Calculated properties

| crystal | symmetry | case | experimental value | theory | remark | result |
|---|---|---|---|---|---|---|
| LiMgAsO4 | Pnma | (010) surface, ending in half a plane of Li over O | - | DFT-r2SCAN | - | surface energy 0.85 J/m2 |
| CdRhPuO6 | P-31c | - | - | r²SCAN+U | - | formation energy -1.73 eV/atom |
| cubic InSb(110)/monoclinic La2SiO5(010) interface | - | - | - | r²SCAN+rVV10 with HSE06 band edges | - | valence offset (film less substrate) 3.66 eV; conduction offset (film less substrate) -2.50 eV |
| Cu2Hf3 | I4/mmm, No. 139 | - | - | DFT-r2SCAN | - | mean Bader basin volume (Hf) 19.2 Å³; mean Bader basin volume (Cu) 15.7 Å³ |
| PbO2 | I41/amd, No. 141 | - | - | optB88-vdW | - | density of states within about 0.2 eV of the Fermi level 0.451 states/eV per atom |
| Os2PbO2Cl6 | Immm, No. 71 | - | - | r²SCAN+rVV10 | - | cohesive energy 4.11 eV/atom; density 6.22 g/cm³ |
| wurtzite GaP | P63mc | Nb substituting for Ga, 1 in 18 | GaP (P63mc): band gap = 2.19 eV (nanostructure, film, 10 K, photoluminescence excitation) | DD-RSH-CAM | - | computed widest gap near the Fermi level 1.468 eV; computed gap between filled and empty levels 1.468 eV; net spin moment of the cell 2 μB; largest spin moment on one atom 1.313 μB |
| Ti2In3FeO10 (100) surface | P21, No. 4 | outermost layer O, subsurface O and 2 O, from the bulk band edges | - | r²SCAN+U | - | surface electron affinity 4.07 eV |
| Cs4ScNp3S8 | R-3m | - | - | r²SCAN+rVV10 | - | electrons per atom (filled shells, S 3p) 4.8; band centre from the valence band top (filled shells, S 3p) -3.34 eV |
| Ti2CS MAX phase | - | - | - | BLYP | - | elastic constant C33 324 GPa; elastic constant C44 131 GPa; elastic constant C66 107 GPa |
| HfOS | P213 | +3% uniaxial strain along [001], other dimensions held | - | DFT-PBEsol | without LO-TO splitting | highest zone-center phonon frequency 578 cm-1 |
| washing soda (Na2CO3·10H2O) | - | - | - | r²SCAN+rVV10 | - | mean Bader charge (Na) 0.90 e; mean Bader charge (H) 0.62 e; mean Bader charge (C) 2.34 e; mean Bader charge (O) -1.28 e |